{"formula": "monoclinic copper(II) fluoride", "xc": "AM05", "computed minimum vertical gap between the valence and conduction bands [eV]": 0.66}
{"formula": "CsCuVCl₆", "sg": "C2, No. 5", "xc": "HSE06", "computed minimum vertical gap between the valence and conduction bands [eV]": 2.60}
{"formula": "PrBiO₃", "sg": "R3c, No. 161", "xc": "HSE06", "remark": "4f levels left out", "computed minimum vertical gap between the valence and conduction bands [eV]": 4.47, "computed band-gap energy (incl. SOC) [eV]": 3.87}
{"formula": "CaCeN₂", "sg": "I4₁/amd, No. 141", "xc": "HSE06", "computed minimum vertical gap between the valence and conduction bands [eV]": 2.24, "computed band-gap energy (incl. SOC) [eV]": 1.99}
{"formula": "InGa₃As₄", "sg": "I-42m, No. 121", "xc": "r2SCAN", "computed minimum vertical gap between the valence and conduction bands [eV]": 0.62, "experiment": "In0.25Ga0.75As (alloy, F-43m): band gap = 1.18 eV (film, strained on GaAs, optical measurement)"}
{"formula": "C22H30N2O12", "sg": "P-1", "xc": "HSE06", "computed minimum vertical gap between the valence and conduction bands [eV]": 3.86, "computed band-gap energy (incl. SOC) [eV]": 3.86}
{"formula": "Cs₃WCl₂F₆", "sg": "C2/m, No. 12", "xc": "r²SCAN+U", "computed minimum vertical gap between the valence and conduction bands [eV]": 2.21, "computed band-gap energy (incl. SOC) [eV]": 2.07}
{"formula": "BaPbGeO₅", "sg": "C2/c, No. 15", "xc": "HSE06", "computed minimum vertical gap between the valence and conduction bands [eV]": 2.85}
{"formula": "KLaSe₂", "sg": "P6₃/mmc, No. 194", "xc": "HSE06", "computed minimum vertical gap between the valence and conduction bands [eV]": 3.33, "computed band-gap energy (incl. SOC) [eV]": 2.91}
{"formula": "NaPbBr₂Cl", "sg": "Cmcm, No. 63", "xc": "HSE06", "computed minimum vertical gap between the valence and conduction bands [eV]": 4.41, "computed band-gap energy (incl. SOC) [eV]": 3.64, "computed spin-orbit-corrected direct band-gap energy [eV]": 3.85}
{"formula": "ZrHTeBr", "sg": "R3m, No. 160", "xc": "HSE06", "computed minimum vertical gap between the valence and conduction bands [eV]": 2.44, "computed band-gap energy (incl. SOC) [eV]": 1.79, "computed spin-orbit-corrected direct band-gap energy [eV]": 2.29}
{"formula": "NaPt(SO4)2", "sg": "C2/m", "xc": "HSE06", "computed minimum vertical gap between the valence and conduction bands [eV]": 2.78}
{"formula": "SrLa₄ON₄", "sg": "I4/m, No. 87", "xc": "HSE06", "computed minimum vertical gap between the valence and conduction bands [eV]": 1.38, "computed band-gap energy (incl. SOC) [eV]": 1.32}
{"formula": "KFeInH₆", "sg": "P312, No. 149", "xc": "r2SCAN", "computed minimum vertical gap between the valence and conduction bands [eV]": 1.68}
{"formula": "C₅H₆ClN₃O", "sg": "Pnma, No. 62", "xc": "HSE06", "computed minimum vertical gap between the valence and conduction bands [eV]": 5.24, "computed band-gap energy (incl. SOC) [eV]": 5.22}
{"formula": "Mg₄Ta₆O₁₉", "sg": "I23, No. 197", "xc": "HSE06", "computed minimum vertical gap between the valence and conduction bands [eV]": 4.53}
{"formula": "LaHI₂", "sg": "R3m, No. 160", "xc": "HSE06", "computed minimum vertical gap between the valence and conduction bands [eV]": 4.01, "computed band-gap energy (incl. SOC) [eV]": 3.85, "computed spin-orbit-corrected direct band-gap energy [eV]": 3.85}
{"formula": "Cs₃TlO₂", "sg": "Pmmn, No. 59", "xc": "HSE06", "computed minimum vertical gap between the valence and conduction bands [eV]": 1.58, "computed band-gap energy (incl. SOC) [eV]": 1.60, "computed spin-orbit-corrected direct band-gap energy [eV]": 1.60}
{"formula": "Fr₂HoAgF₆", "sg": "Fm-3m, No. 225", "xc": "HSE06", "remark": "4f levels left out", "computed minimum vertical gap between the valence and conduction bands [eV]": 5.41, "computed band-gap energy (incl. SOC) [eV]": 5.05, "computed spin-orbit-corrected direct band-gap energy [eV]": 5.32}
{"formula": "Ag2SiTe3", "sg": "Cc", "xc": "HSE06", "computed minimum vertical gap between the valence and conduction bands [eV]": 1.11, "computed band-gap energy (incl. SOC) [eV]": 0.93, "computed spin-orbit-corrected direct band-gap energy [eV]": 0.93}
{"formula": "β-TeO2", "sg": "Pbca", "xc": "GW (G0W0 from r²SCAN)", "computed minimum vertical gap between the valence and conduction bands [eV]": 3.75, "quasiparticle weight at the valence band maximum": 0.78, "quasiparticle weight at the conduction band minimum": 0.82, "computed band-gap energy (incl. SOC) [eV]": 3.67, "computed spin-orbit-corrected direct band-gap energy [eV]": 3.67, "experiment": "optical gap = 3.7 eV (optical absorption)"}
{"formula": "C₈H₁₄AgNO₅S", "sg": "P-1, No. 2", "xc": "HSE06", "computed minimum vertical gap between the valence and conduction bands [eV]": 4.33, "computed band-gap energy (incl. SOC) [eV]": 4.30}
{"formula": "Cs₆H₃ClF₂", "sg": "C2/m, No. 12", "xc": "HSE06", "computed minimum vertical gap between the valence and conduction bands [eV]": 4.34, "computed band-gap energy (incl. SOC) [eV]": 4.22}
{"formula": "Ga₈B₇N₇Cl₂₄", "sg": "P1, No. 1", "xc": "HSE06", "computed minimum vertical gap between the valence and conduction bands [eV]": 3.98, "computed band-gap energy (incl. SOC) [eV]": 3.54}
{"formula": "KInNbCl₆", "sg": "P-31c, No. 163", "xc": "HSE06", "computed minimum vertical gap between the valence and conduction bands [eV]": 1.30}
{"formula": "Li₂CuBr₄", "sg": "C2/m, No. 12", "xc": "HSE06", "computed minimum vertical gap between the valence and conduction bands [eV]": 2.36}
{"formula": "SrZnSn(PO₄)₂", "sg": "P-1, No. 2", "xc": "HSE06", "computed minimum vertical gap between the valence and conduction bands [eV]": 4.52, "computed band-gap energy (incl. SOC) [eV]": 4.51, "computed spin-orbit-corrected direct band-gap energy [eV]": 4.51}
{"formula": "Sr₂ZrVO₆", "sg": "P2₁/c, No. 14", "xc": "r²SCAN+U", "computed minimum vertical gap between the valence and conduction bands [eV]": 0.83}
{"formula": "Ag₂AlTi₂S₆", "sg": "C2/m, No. 12", "xc": "r2SCAN", "computed minimum vertical gap between the valence and conduction bands [eV]": 0.35}
{"formula": "C₂₀H₁₈CdN₂O₁₀", "sg": "P-1, No. 2", "xc": "HSE06", "computed minimum vertical gap between the valence and conduction bands [eV]": 3.18, "computed band-gap energy (incl. SOC) [eV]": 3.08}
{"formula": "KLi₂BiCl₆", "sg": "R-3, No. 148", "xc": "HSE06", "computed minimum vertical gap between the valence and conduction bands [eV]": 4.84, "computed band-gap energy (incl. SOC) [eV]": 3.89, "computed spin-orbit-corrected direct band-gap energy [eV]": 3.92}
{"formula": "Cu₃Se₂F₂", "sg": "P2₁/c, No. 14", "xc": "HSE06", "computed minimum vertical gap between the valence and conduction bands [eV]": 0.81}